cubic perovskite PrAlO3 / r²SCAN / bulk over shear modulus 1.43 / longitudinal sound speed 7.91 km/s / transverse sound speed 4.76 km/s / mean sound speed 5.27 km/s / Debye temperature 712 K / minimum lattice thermal conductivity 2.0 W/(m K)
tetragonal Ta5Se2 in I4/mmm / PBEsol + SOC / resistivity at 300 K (a) 31 μΩ cm / resistivity at 300 K (c) 120 μΩ cm
monoclinic Zr4N3 in C2/m / r²SCAN / states at the Fermi level per eV per atom of its element (Zr 4d) 0.52 / states at the Fermi level per eV per atom of its element (N 2p) 0.086
monoclinic SrCdB2O5 in C2/c / r²SCAN / volume 11.9 Å³ per atom [experiment: volume = 11.88 Å³/atom (296 K, diffraction)]
zinc-blende BeS, Cu on the Be site / r²SCAN with HSE06 band edges (remark: further charges may be stable) / emission width at 300 K (electron capture at charge 0) 0.33 eV
Cd4Mg2SeTe5 in Cm / LDA / volume 32.2 Å³ per atom
orthorhombic Y2ScAl2 in Immm / r²SCAN / unscreened plasma energy of free electrons 2.42 eV / least unscreened plasma energy over polarisations 1.86 eV / lowest plasmon 13.09 eV / plasmonic quality −ε1/ε2 at 633 nm 0.37 / sunlight absorbed by an opaque piece 44 % / daylight through a 10 nm film 38 %
tetragonal NaHF2 in I4/mcm, positive charge carriers (holes) / r²SCAN + SOC / highest power factor over relaxation time (300 K) 41 ×10¹⁰ W/(m K² s) / highest power factor over relaxation time (600 K) 69 ×10¹⁰ W/(m K² s) / highest power factor over relaxation time (900 K) 79 ×10¹⁰ W/(m K² s)
monoclinic AgGe5Te6 in C2/m / r²SCAN+rVV10 / interband ε2 (0.5 eV) 40 / interband ε2 (0.75 eV) 15 / interband ε2 (1 eV) 48 / interband ε2 (1.25 eV) 71 / interband ε2 (1.5 eV) 69 / interband ε2 (2 eV) 44
trigonal Mg3Sc3CuGe2 in P31m, Ga on the Ge site, 1 in 6 / r²SCAN-L / density of states within about 0.4 eV of the Fermi level 0.413 states/eV per atom
monoclinic Y2Co3Al9 in C2/c / r²SCAN / nearest neighbours (Co–Al) 2.47 Å / nearest neighbours (Y–Al) 2.95 Å
amorphous Co75Ga12Zr7B6 / r²SCAN (remark: a learned potential made the glass) / harmonic heat capacity (100 K) 0.231 J/(g K) / harmonic heat capacity (150 K) 0.306 J/(g K) / harmonic heat capacity (200 K) 0.345 J/(g K) / harmonic heat capacity (250 K) 0.367 J/(g K) / harmonic heat capacity (300 K) 0.381 J/(g K) / harmonic heat capacity (400 K) 0.396 J/(g K)
tetragonal BaIr2Si2 in I4/mmm / r²SCAN / states at the Fermi level per eV per atom of its element (Ba 5d) 0.18 / states at the Fermi level per eV per atom of its element (Ir 5d) 0.16 / states at the Fermi level per eV per atom of its element (Si 3p) 0.17
triclinic C6H8In2O4 in P-1 / rVV10 / volume 10.8 Å³ per atom
CsAl(SeO4)2 in P-3 / r²SCAN shifted to the HSE06 gap / refractive index at 589 nm (across c) 1.67 / refractive index at 589 nm (along c) 1.65
Ta4MoWO12 in C2/m / r²SCAN / volume 11.6 Å³ per atom
hexagonal ScAuSn in P6_3mc / LAK / density of states within about 0.2 eV of the Fermi level 0.212 states/eV per atom
cubic HfMnRuRh in F-43m / PET-OMat-S (machine-learned potential) / longitudinal speed of sound in a polycrystal 4.834 km/s / transverse speed of sound in a polycrystal 2.544 km/s / elastic Debye temperature 339.7 K
monoclinic TlBaMg3V3O12 in C2/c / r²SCAN / density 4.81 g/cm³ / energy above competing phases 29 meV/atom / cohesive energy 5.60 eV/atom
tetragonal ZnSnP2 in P-4m2, at 300 K / r²SCAN / cubic forces at classical thermal displacements percent of harmonic 16 / four phonon percent of heat carrying phonons scattering 16 / tunnelling percent of conductivity 0.00
rhombohedral Ti2V(PO4)3 in R-3c / r²SCAN+U / electrons per atom (filled shells, O 2p) 5.0 / band centre from the valence band top (filled shells, O 2p) -5.73 eV
monoclinic Ag4P2S7(1 1 -1) slab in C2/c, outermost layer Ag, subsurface S, from the bulk band edges / r²SCAN / surface ionization energy 5.54 eV
GaP(111)B [F-43m]/InSe(0001) [R3m] interface / r²SCAN+rVV10 / shortest distance across 3.65 Å / interface dipole 0.167 eV
trigonal BaInGaF6 in P3m1, Si on the Ga site / r²SCAN with HSE06 band edges / emission width at 300 K (hole capture at charge 0) 0.90 eV